{"compound": "Ca3Sc2Si3O12", "space_group": "Ia-3d", "method": "r2SCAN meta-GGA", "volume [Å³/atom]": 11.5, "measured": "volume 11.40 Å³/atom (diffraction)"}
{"compound": "PdAs2", "space_group": "Pa-3", "method": "r2SCAN meta-GGA", "width of the hyperbolic range of photon energy [eV]": 0.00, "chroma C*": 1, "lightness L*": 81, "redness a*": -1, "yellowness b*": 1, "least plasma energy over polarisations [eV]": 2.04}
{"compound": "monoclinic TiGe2O6", "space_group": "No. 5", "method": "DFT (PBEsol)", "lowest optical phonon at the zone centre (negative if imaginary) [cm⁻¹]": 89.06, "mean electronic relative permittivity": 3.264}
{"compound": "hexagonal GaAuNa2", "space_group": "No. 194", "method": "r2SCAN meta-GGA", "density [g/cm³]": 5.91, "energy above competing phases [meV/atom]": 14, "cohesive energy [eV/atom]": 2.39, "states at Fermi level [per eV per atom]": 0.44}
{"compound": "Sr2NF", "space_group": "R-3m", "system": "start: HSE06", "method": "G0W0 from HSE06", "least direct gap by G0W0 from HSE06 [eV]": 3.44, "excess of the least direct gap over the band gap by G0W0 from HSE06 [eV]": 0.08}
{"compound": "LaLuF6", "space_group": "Pmn21", "method": "r2SCAN meta-GGA", "net magnetic moment [μB/atom]": 0.00}
{"compound": "monoclinic Al12Sr8O21Te2", "space_group": "No. 8", "method": "r2SCAN meta-GGA", "density [g/cm³]": 3.35, "energy above competing phases [meV/atom]": 53, "cohesive energy [eV/atom]": 5.83}
{"compound": "hexagonal Rb3As", "space_group": "No. 194", "method": "DFT (PBEsol)", "density [g/cm³]": 3.288, "mean distance to the nearest neighbour [Å]": 3.495, "lattice constant a [Å]": 6.026, "lattice constant c [Å]": 10.64, "mean distance from the Rb site to its first shell of neighbours [Å]": 3.824, "measured": "a = 6.052, c = 10.73 Å (Na3As type)"}
{"compound": "KAuTe", "space_group": "P63/mmc", "method": "PET-OMAD-S (machine-learned potential)", "remark": "without LO-TO splitting", "highest zone-center phonon frequency [cm-1]": 133}
{"compound": "orthorhombic TiAg2Cs2Te4", "space_group": "No. 21", "method": "r2SCAN+rVV10", "density [g/cm³]": 5.46, "energy above competing phases [meV/atom]": -51, "cohesive energy [eV/atom]": 3.40}
{"compound": "rhombohedral P4O9", "space_group": "No. 146", "method": "DFT (PBE)", "density [g/cm³]": 1.77, "energy above competing phases [meV/atom]": 20, "cohesive energy [eV/atom]": 5.08}
{"compound": "tetragonal Zn2MgO3", "space_group": "No. 119", "method": "HSE06@PBE", "computed smallest direct gap [eV]": 3.235, "measured": "Zn2MgO3 (alloy, P63mc): band gap 3.99 eV (film, optical transmission)"}
{"compound": "tetragonal YOS", "space_group": "No. 139", "method": "HSE06 hybrid DFT", "computed least direct gap [eV]": 3.11}
{"compound": "hexagonal Cu6RhIr", "space_group": "No. 187", "method": "DFT (PBEsol)", "computed band gap [eV]": 0.00}
{"compound": "hexagonal SiAs", "space_group": "No. 194", "method": "DD-r2SCANH with spin-orbit coupling", "computed band gap [eV]": 0.96, "measured": "SiAs (C2/m): band gap 1.45 eV (powder, diffuse reflectance)"}
{"compound": "YGa2", "system": "(11-20) film, about 13 Å thick, with Li for the outermost Ga", "method": "DFT (PBE)", "work function [eV]": 3.59}
{"compound": "tetragonal AlAgI4", "space_group": "No. 88", "method": "r2SCAN+rVV10", "remark": "without LO-TO splitting", "highest zone-center phonon frequency [cm-1]": 366}
{"compound": "tetragonal GaLiGeSe4", "space_group": "No. 82", "method": "r2SCAN+rVV10", "formation energy [eV/atom]": -0.72}
{"compound": "trigonal Al2InP2As", "space_group": "No. 156", "method": "r2SCAN meta-GGA", "hole mass (harmonic mean over directions) [m_e]": 0.292}
{"compound": "hexagonal Zn3CdMg2", "space_group": "No. 194", "method": "r2SCAN meta-GGA", "width of the hyperbolic range of photon energy [eV]": 0.00, "chroma C*": 1, "lightness L*": 92, "redness a*": 0.00, "yellowness b*": -1, "least plasma energy over polarisations [eV]": 5.36}
{"compound": "trigonal Sc2Ge2Te5", "space_group": "No. 164", "method": "GLLB-SC", "computed smallest direct gap [eV]": 1.197}
{"compound": "dolomite-type CdMgC2O6", "method": "DFT (PBE)", "volume [Å³/atom]": 10.7, "measured": "volume 10.30 Å³/atom (diffraction)"}
{"compound": "trigonal Au3CsTe2", "space_group": "No. 164", "method": "r2SCAN+rVV10", "density [g/cm³]": 8.14, "energy above competing phases [meV/atom]": 40, "cohesive energy [eV/atom]": 3.25}
{"compound": "alpha-MgH2", "space_group": "No. 136", "method": "DFT (PBEsol)", "remark": "without LO-TO splitting", "highest zone-center phonon frequency [cm-1]": 1485}